First-principles data

When HgBr2 (P3m1) is calculated with LDA (remark: without LO-TO splitting), the highest phonon wavenumber at q = 0 (without LO–TO splitting) is 152 cm^-1. When HfO2 (P42/nmc) (+2.4% biaxial strain in the (100) plane, other dimensions held) is calculated with PBEsol (remark: without LO-TO splitting), the highest phonon wavenumber at q = 0 (without LO–TO splitting) is 639 cm^-1. In experiments on unstrained HfO2 (P21/c), the highest zone-centre phonon is 773 cm⁻¹ (Raman scattering). We ran PET-OMat-S (machine-learned potential) on Y4P3Bi (No. 65) (remark: without LO-TO splitting) and found that its highest phonon wavenumber at q = 0 (without LO–TO splitting) is 285 cm^-1. When Pb2MnTeO6 (Fm-3m) is calculated with r²SCAN+U (remark: has imaginary modes; without LO-TO splitting), the highest phonon wavenumber at q = 0 (without LO–TO splitting) is 692 cm^-1. When NiPt5Fe2 (No. 139) ((001)-plane biaxial strain: -2.4%) is calculated with r2SCAN (remark: without LO-TO splitting), the highest phonon wavenumber at q = 0 (without LO–TO splitting) is 238 cm^-1. We ran r²SCAN+D3(BJ) on Tl3Ga3SeS2Te3 (No. 1) (remark: without LO-TO splitting) and found that its highest phonon wavenumber at q = 0 (without LO–TO splitting) is 343 cm^-1. We ran LDA+U on Cu2TeF6 (No. 162) (remark: without LO-TO splitting) and found that its highest phonon wavenumber at q = 0 (without LO–TO splitting) is 401 cm^-1. We ran r²SCAN+D3(BJ)-ATM on InAlWO6 (No. 163) ((0001)-plane biaxial strain: +2%) (remark: without LO-TO splitting) and found that its highest phonon wavenumber at q = 0 (without LO–TO splitting) is 812 cm^-1. We ran HSE06 on Cs5AgCl4 (No. 139) (+1.6% [001] uniaxial strain) (remark: without LO-TO splitting) and found that its highest phonon wavenumber at q = 0 (without LO–TO splitting) is 125 cm^-1. We ran PBEsol on CuSc2O (No. 160) (remark: without LO-TO splitting) and found that its highest phonon wavenumber at q = 0 (without LO–TO splitting) is 379 cm^-1. We ran r2SCAN on Ca2Pb3O8 (No. 12) (pressurized to 5 GPa) (remark: without LO-TO splitting) and found that its highest phonon wavenumber at q = 0 (without LO–TO splitting) is 581 cm^-1. When EuMn2P2 (No. 164) is calculated with r2SCAN (remark: doubtful; without LO-TO splitting), the highest phonon wavenumber at q = 0 (without LO–TO splitting) is 284 cm^-1. We ran vdW-DF3-opt1 on BaSr2Sb2 (No. 164) (remark: without LO-TO splitting) and found that its highest phonon wavenumber at q = 0 (without LO–TO splitting) is 129 cm^-1. We ran r2SCAN on LaSnSbO6 (No. 149) (remark: without LO-TO splitting) and found that its highest phonon wavenumber at q = 0 (without LO–TO splitting) is 671 cm^-1. When Cu3AsSe3S (No. 160) (pressurized to 2 GPa) is calculated with PBEsol (remark: without LO-TO splitting), the highest phonon wavenumber at q = 0 (without LO–TO splitting) is 324 cm^-1. We ran r2SCAN on PdSi3P4 (I-42m) (remark: without LO-TO splitting) and found that its highest phonon wavenumber at q = 0 (without LO–TO splitting) is 500 cm^-1. We ran r2SCAN on ordered BeMgSe1.5Te0.5 (No. 160) (remark: without LO-TO splitting) and found that its highest phonon wavenumber at q = 0 (without LO–TO splitting) is 550 cm^-1. When ordered GaTe0.5Se0.5 (No. 99) is calculated with PBEsol (remark: without LO-TO splitting), the highest phonon wavenumber at q = 0 (without LO–TO splitting) is 170 cm^-1. We ran PBEsol on ordered ZnS0.8Se0.2 (No. 160) (remark: without LO-TO splitting) and found that its highest phonon wavenumber at q = 0 (without LO–TO splitting) is 335 cm^-1. We ran PET-MAD-S 1.6 (machine-learned potential) on Pt4Si (No. 87) (remark: without LO-TO splitting) and found that its highest phonon wavenumber at q = 0 (without LO–TO splitting) is 326 cm^-1. We ran HSE06 on IrCu (No. 166) (remark: without LO-TO splitting) and found that its highest phonon wavenumber at q = 0 (without LO–TO splitting) is 245 cm^-1. When Fe2As2O7 (No. 12) (in the Fe2P2O7 lattice) is calculated with r2SCAN (remark: without LO-TO splitting), the highest phonon wavenumber at q = 0 (without LO–TO splitting) is 1004 cm^-1. When C2H7ClN4O5 (No. 14) is calculated with r²SCAN+D3(BJ) (remark: without LO-TO splitting), the highest phonon wavenumber at q = 0 (without LO–TO splitting) is 3647 cm^-1. We ran rev-vdW-DF2 on scheelite-type BaMoO4 (No. 88) (remark: without LO-TO splitting) and found that its highest phonon wavenumber at q = 0 (without LO–TO splitting) is 878 cm^-1. Experiment gives it a highest zone-centre phonon of 892 cm⁻¹ (spontaneous Raman). We ran MACE-MPA-0 (machine-learned potential) on Dy3Li3Si2Ge (P-62m) (remark: without LO-TO splitting) and found that its highest phonon wavenumber at q = 0 (without LO–TO splitting) is 379 cm^-1. We ran PET-MAD-S 1.6 (machine-learned potential) on HfInZn (P4/nmm) (remark: without LO-TO splitting) and found that its highest phonon wavenumber at q = 0 (without LO–TO splitting) is 154 cm^-1. When CsGeSbI6 (No. 149) is calculated with MACE-MPA-0 (machine-learned potential) (remark: without LO-TO splitting), the highest phonon wavenumber at q = 0 (without LO–TO splitting) is 177 cm^-1. We ran r2SCAN on α-PbO2-type SnO2 (No. 60) (remark: without LO-TO splitting) and found that its highest phonon wavenumber at q = 0 (without LO–TO splitting) is 743 cm^-1. In the lab, SnO2 (rutile, P42/mnm) shows a highest zone-centre phonon of 776 cm⁻¹ (single crystal, B2g, Raman). We ran r²SCAN+rVV10 on InSn2Se4 (No. 122) (remark: without LO-TO splitting) and found that its highest phonon wavenumber at q = 0 (without LO–TO splitting) is 205 cm^-1. When tarapacaite (K2CrO4) is calculated with r2SCAN (remark: without LO-TO splitting), the highest phonon wavenumber at q = 0 (without LO–TO splitting) is 976 cm^-1. We ran PET-MAD-S 1.6 (machine-learned potential) on MoP (No. 187) (remark: without LO-TO splitting) and found that its highest phonon wavenumber at q = 0 (without LO–TO splitting) is 368 cm^-1. Experiment gives it a highest zone-centre phonon of 409 cm⁻¹ (single crystal, Raman at room temperature). We ran PET-OMat, harmonic, on a structure that the potential relaxed and DFT didn't on zircon-type TmPO4 (remark: without LO-TO splitting) and found that its highest phonon wavenumber at q = 0 (without LO–TO splitting) is 1019 cm^-1. In the lab, it shows a highest zone-centre phonon of 1061 cm⁻¹ (295 K, micro-Raman).